According to RPBE, wurtzite cadmium sulfide has an effective isotropic shear modulus μ of 17.2 GPa, a polycrystalline Young's modulus E of 46.0 GPa, an aggregate Poisson's ratio of 0.337, an elastic constant C11 of 71.6 GPa, an elastic constant C12 of 38.2 GPa and an elastic constant C13 of 31.1 GPa. As measured, it has a shear modulus of 15 GPa (hexagonal, 293 K, polycrystal average from single-crystal data), a Young's modulus of 45 GPa, a Poisson's ratio of 0.364 (isotropic average of measured elastic constants), a C11 of 90.7 GPa, a C12 of 54.6 GPa (hexagonal, single crystal, 298 K) and a C13 of 46.2 GPa (hexagonal, single crystal).